| Crystal | Space group | System | Method | Volume [Å³/atom] | experiment |
|---|---|---|---|---|---|
| BiNbO4 | I41/a | - | MS-B86bl | 13.7 | BiNbO4 (P-1): volume = 13.55 Å³/atom (diffraction) |
| monoclinic Rb$_{5}$SbO$_{5}$ | C2, No. 5 | - | DFT (r2SCAN) | 21.5 | - |
| orthorhombic CuW$_{2}$O$_{6}$ | Immm, No. 71 | - | DFT (r2SCAN) | 11.5 | - |
| Ca2SeTe | P4/mmm | - | DFT-LDA | 27.4 | - |
| triclinic C$_{6}$H$_{6}$B$_{2}$O$_{4}$F$_{2}$ | P$\bar{1}$, No. 2 | - | r2SCAN+rVV10 | 8.8 | volume = 9.34 Å³/atom (100 K, diffraction) |
| Pb2Sn2SeS2Te | Cm | - | DFT (r2SCAN) | 28.7 | - |
| BaCuAgSnGe | Imm2 | - | DFT (r2SCAN) | 23.5 | - |
| orthorhombic Li$_{4}$PbO$_{4}$ | Cmcm, No. 63 | - | DFT (r2SCAN) | 10.9 | volume = 10.99 Å³/atom (diffraction) |
| orthorhombic Ag$_{4}$Zn$_{8}$Ge | Pmm2, No. 25 | - | DFT (r2SCAN) | 16.2 | - |
| BaSrSiS4 | P21/m | - | r2SCAN+rVV10 | 25.4 | - |
| K2BaS2 | I4/mmm | - | hybrid DFT (HSE06) | 30.1 | - |
| orthorhombic Np$_{2}$OBr$_{8}$ | Immm, No. 71 | - | r2SCAN+rVV10 | 36.1 | - |
| monoclinic SrNiC | C2/m, No. 12 | - | DFT (r2SCAN) | 18.0 | - |
| monoclinic ordered GeTe$_{0.5}$S$_{1.5}$ | C2, No. 5 | +0.5% uniaxial strain along [010] | hybrid DFT (HSE06) | 27.8 | - |
| orthorhombic CaGaB$_{3}$O$_{7}$ | Cmme, No. 67 | - | hybrid DFT (HSE06) | 8.7 | - |
| hexagonal Ti$_{2}$S | P6$_{3}$/mmc, No. 194 | - | r2SCAN+SOC | 16.1 | Ti2S (Pnnm): volume = 14.72 Å³/atom (diffraction) |
| tetragonal Ni$_{5}$Zn$_{2}$Ga | I4/mmm, No. 139 | - | DFT (r2SCAN) | 11.3 | - |
| Cr4Pt15Cu | P4/mmm | - | DFT (r2SCAN) | 14.8 | - |
| tetragonal ScPd$_{6}$Sb | P4/mmm, No. 123 | - | DFT (r2SCAN) | 15.9 | - |
| monoclinic NbPd$_{2}$Pt$_{2}$ | C2/m, No. 12 | - | DFT (r2SCAN) | 15.4 | - |
| NiAs-type BeTe | - | at 20 GPa | DFT (PBEsol) | 15.6 | - |
| orthorhombic MnCoCuGe$_{2}$ | Pmma, No. 51 | - | DFT (r2SCAN) | 13.5 | - |
| GaAl4PAs4 | Imm2 | - | SevenNet-0 (machine-learned potential) | 23.0 | - |
| Y5LiIn4 | P4/mmm | at 3 GPa | DFT (PBEsol) | 24.0 | - |